Within r2SCAN+rVV10, Mg2MnSe3 (space group Imm2, #44) (at 300 kelvin) is found to have a wavenumber below which vibrational modes carry 50% of the heat current of 40 1/cm and a wavenumber below which vibrational modes carry 90% of the heat current of 92 1/cm.
Within r2SCAN, LaPt3As (space group I4mm) is found to have an unscreened Drude ħω_p of 3.67 eV, a minimum Drude plasma frequency over polarization directions of 3.58 eV, a first (lowest) plasmon energy of 13.46 eV, a fraction of incident sunlight absorbed by an opaque specimen of 46 %, a visible light transmission (VLT) through a 10 nm film of 28 % and an energy width ΔE of the hyperbolic window of 0.00 eV.
Within r2SCAN, Ti3O3N2 (space group Cmcm, #63) is found to have an elastic modulus c44 of 79.2 GPa, an elastic modulus c55 of 131 GPa and an elastic modulus c66 of 54.0 GPa.
Within rMS-RPBEl, Ti6ZnSb2 (space group P-62m, #189) is found to have a DOS within ~0.2 eV of EF of 0.713 states/eV per atom.
Within HSE06+D3, monazite-type LaVO4 is found to have a theoretical band gap of 5.3 eV. When LaVO4 (P21/c) is measured, the band gap is 3.5 eV (monoclinic monazite, powder).
CrAsO4 (space group Cmcm, #63) was studied in r2SCAN+U, where its energy above hull (E_hull) equals 21 meV per atom and its mass density equals 4.75 g cm⁻³.
Ca3Ga2Sb4 (space group C2/c) was studied in r2SCAN+rVV10, where its zz component of the Ga electric-field-gradient tensor in its principal axis system equals 2.31 ×10²¹ V/m², its EFG asymmetry (Ga) equals 0.78, its absolute value of eQV_zz/h at the gallium nucleus equals 9.54 MHz and its frequency of the uppermost Ga NQR line equals 5.23 MHz.
Y3Ag4AlS8 (space group C2/m, #12) was studied in HSE06, where its theoretical Eg^SOC equals 1.60 eV.
C8H6N4 (space group P-1, #2) was studied in r2SCAN+rVV10, where its shortest C–H bond length equals 1.08 Å, its shortest C–N bond length equals 1.15 Å and its shortest N–N distance equals 1.29 Å.
Within MACE-MPA-0 (machine-learned potential), CuMn2As2O8 (space group P-1, #2) is found to have a bulk modulus B0 of 64 GPa.
C10H8Br2HgN2S2 (space group C2/c, #15) was studied in r2SCAN+rVV10, where its electron effective mass in a direction tilted 10 degrees from the a axis equals 3.0 mₑ, its electron effective mass at 10° from the normal to the ab plane equals 4.5 mₑ and its electron effective mass along [010] equals 5.6 mₑ.
Li2UCl6 (space group P-31c, #163) was studied in HSE06, where its theoretical smallest direct band-gap energy Eg,dir equals 3.20 eV.
BaSrNF (space group R3m, #160) was studied in r2SCAN, where its largest linear electro-optic coefficient equals 16.8 pm/V, its maximum n³r equals 197 pm/V and its max. EO figure of merit n³r/εr (εr parallel to the field) equals 10.3 pm/V.
Within r2SCAN, Ac2SeSBr2 (space group P-4m2, #115) is found to have a mean atomic volume of 33 Å^3/atom.
Sb4Al4NAs7 (space group R3m, #160) was studied in HSE06, where its theoretical band gap equals 0.0 eV.
La3SbN2 (space group Pmmn, #59) was studied in r2SCAN, where its phonon free energy at 50 K equals 35 meV per atom, its phonon free energy at 100 K equals 30 meV per atom, its phonon free energy at 200 K equals 9 meV per atom, its phonon free energy at 298 K equals -22 meV per atom, its phonon free energy at 600 K equals -159 meV per atom and its phonon free energy at 1000 K equals -399 meV per atom.